Computed values

formula & space group & measured & method & theoretical min. direct gap [eV] \\
\hline
KTaO3 & Cmcm & KTaO3 (Pm-3m): smallest direct gap 4.15 eV (295 K, spectroscopic ellipsometry) & DFT-PBE & 4.143 \\